Calculated properties

formula; symmetry; case; method; remark; result; experiment
Au₃IrOF₄; P1, no. 1; -; r2SCAN; -; net magnetic moment 0.0 μB/atom; -
CsCrGe₂Cl₈; P-3, no. 147; -; r2SCAN+U+rVV10; -; "electrons per atom (filled shells, Cs 5p) 6.0; band centre from the valence band top (filled shells, Cs 5p) -6.60 eV; electrons per atom (filled shells, Cr 3d) 4.5; band centre from the valence band top (filled shells, Cr 3d) -2.64 eV; electrons per atom (filled shells, Ge 4s) 1.9; band centre from the valence band top (filled shells, Ge 4s) -5.52 eV"; -
MoCo₃Si₄ (molybdenum cobalt silicide); R3, no. 146; ε_biax = -1% in the (0001) plane; GFN1-xTB (tight binding); -; volume 13 Å³/atom; -
Rh2AuGe; P4/mmm; -; LDA; -; theoretical band gap 0.0 eV; -
SrSnTi₂O₆ (strontium tin titanium oxide); R3, no. 146; -; MACE-MPA-0 (machine-learned potential); doubtful: it relaxed to a cell whose proportions differ from the given one's by over 8%; bulk modulus 57 GPa; -
SrZnOTe; P63mc; holes; HSE06 with spin–orbit coupling; -; "Seebeck coefficient at 900 K (doping 1e+18 per cm³) 573 μV/K; Seebeck coefficient at 900 K (doping 1e+19 per cm³) 376 μV/K; Seebeck coefficient at 900 K (doping 1e+20 per cm³) 186 μV/K; Seebeck coefficient at 900 K (doping 1e+21 per cm³) 62 μV/K"; -
Sr₃Sn₂O₇ (strontium tin oxide); Cmcm, no. 63; vacant O site (Va_{O}), 4c site (0, 0.68, 0.25); r2SCAN with HSE06 band edges; "further charges may be stable; The perfect crystal gains by a distortion that a defect or a carrier set off in another calculation, so it is probably unstable at 0 K, and these numbers are for the undistorted form"; emission width at 300 K (hole capture at charge 0) 0.66 eV; -
AgGeO3; Pmma; -; r2SCAN+rVV10; -; "hole mass (along b) 2.2 m_e; hole mass (along a) 4.3 m_e; hole mass (along c) 19 m_e"; -
La2CoIr4P3; P-4m2; -; r2SCAN; -; formation energy -1.0 eV/atom; -
Y-Mg-Pt compound YMg₅Pt₆; P2/m, no. 10; -; r2SCAN; -; "colour CIELAB (L*) 83; colour CIELAB (a*) -1; colour CIELAB (b*) 6; colour CIELAB (C*) 6"; -
CaAuBi; F-43m; -; PBEsol with spin–orbit coupling; -; "electron phonon coupling lambda 0.08; three lowest branches share of lambda 40 %; superconducting temperature 0.00 K; superconducting temperature anisotropic 0.00 K; Sommerfeld coefficient with phonon enhancement 0.74 mJ/(K² mol of formula units); states of both spins at Fermi level 0.10 per eV per atom"; -
LiAgRuCl₆ (lithium silver ruthenium chloride); P-31c, no. 163; -; r2SCAN; -; "energy above hull 1 meV/atom; cohesive energy 3.08 eV/atom; density 3.62 g/cm³"; -
Sr2NiAuN; P4/mmm; -; r2SCAN; -; "interband ε2 (3 eV) 6.1; interband ε2 (5 eV) 4.8"; -
zinc blende GaN; -; -; LDA; -; volume 11 Å³/atom; GaN (P63mc): volume = 11.52 Å³/atom (diffraction)
YCuOSe; P4/nmm, no. 129; vacant Se site (Va_{Se}); HSE06; further charges may be stable; "transition level above valence band (+2/0) 0.50 eV; transition level below conduction band (+2/0) 1.93 eV; transition level above valence band (0/-1) 2.09 eV; transition level below conduction band (0/-1) 0.34 eV; transition level above valence band (-1/-2) 2.20 eV; transition level below conduction band (-1/-2) 0.23 eV"; -
CuHgInTe3; Cm; -; HSE06; -; theoretical band gap 0.6 eV; -
KSn₂Br₅ (potassium tin bromide); I4/mcm, no. 140; -; r2SCAN+rVV10; -; "bulk over shear modulus 1.64; longitudinal sound speed 2.58 km/s; transverse sound speed 1.50 km/s; mean sound speed 1.66 km/s; Debye temperature 158 K; minimum lattice thermal conductivity 0.32 W/(m K)"; -
K₃BeCl₅ (potassium beryllium chloride); I4/mcm, no. 140; -; HSE06; -; "theoretical least direct gap 6.85 eV; theoretical band gap with spin-orbit coupling 6.68 eV"; -
Li₇TaO₆ (lithium tantalum oxide); R3, no. 146; electron carriers; r2SCAN with spin–orbit coupling; The electrons are so heavy that they may hop rather than move in bands, which the calculation assumes; "Seebeck coefficient at 300 K (doping 1e+18 per cm³) -807 μV/K; Seebeck coefficient at 300 K (doping 1e+19 per cm³) -608 μV/K; Seebeck coefficient at 300 K (doping 1e+20 per cm³) -410 μV/K; Seebeck coefficient at 300 K (doping 1e+21 per cm³) -210 μV/K"; -
LiGeS₂; R-3m, no. 166; -; r2SCAN+rVV10; -; formation energy -0.7 eV/atom; -
HfCr2CP; Cmcm; -; r2SCAN; -; "plasma frequency 2.28 eV; rms Fermi velocity 2.45 ×10⁵ m/s; resistivity times mean free path 24.7 ×10⁻¹⁶ Ω m²; lowest plasma frequency 2.06 eV; highest plasma frequency 2.63 eV; resistivity times mean free path along best axis 18.8 ×10⁻¹⁶ Ω m²"; -
MnRhGe (manganese rhodium germanide); P6₃/mmc, no. 194; -; r2SCAN; -; "mean Bader charge (Mn) 0.83 e; mean Bader charge (Rh) -0.84 e; mean Bader charge (Ge) 0.02 e"; -
ordered Hg₀.₈Zn₀.₂S₀.₄Se₀.₆; Imm2, no. 44; -; r2SCAN; -; lowest optical phonon at the zone centre (negative if imaginary) 14.71 cm⁻¹; -
Sc₄GeTeSe₂; P2/m, no. 10; -; r2SCAN; -; mean interband ε2 from 800 to 2500 nm 8.7; -
C₁₀H₁₆Ag₂Br₄N₄; P2₁/c, no. 14; -; r2SCAN+rVV10; -; mean electron effective mass 5.00 m_e; -
Co2NiPt8; C2/m; -; r2SCAN; -; "nearest neighbours (Co–Pt) 2.63 Å; nearest neighbours (Pt–Pt) 2.67 Å; nearest neighbours (Ni–Pt) 2.68 Å"; -
ordered YIn₀.₅Ga₀.₅; P4/mmm, no. 123; -; r2SCAN; -; bulk modulus 65 GPa; -
Mg₂HfO₄ (magnesium hafnium oxide); Fd-3m, no. 227; neutral vacant Hf site (Va_{Hf}), 28-atom cell, chemical potentials of the pure elements; PBEsol; -; formation energy 14.4 eV; -
Ti-Sn compound Ti₃Sn; Pmmn, no. 59; +2% [001] uniaxial strain; MS-B86bl; -; density of states within about 0.2 eV of the Fermi level 1.080 states/eV per atom; -
Cd₃MnCl₈ (cadmium manganese chloride); R-3m, no. 166; -; HSE06; -; theoretical least direct gap 4.32 eV; -
Mg₃MnSe₄ (magnesium manganese selenide); Pmn2₁, no. 31; -; r2SCAN+rVV10; -; mean electron effective mass 0.28 m_e; -
KPaAs2; R-3m; at 600 K; r2SCAN+rVV10; -; "lattice thermal conductivity (a) 3.8 W/(m K); lattice thermal conductivity (b) 3.8 W/(m K); lattice thermal conductivity (c) 0.91 W/(m K)"; -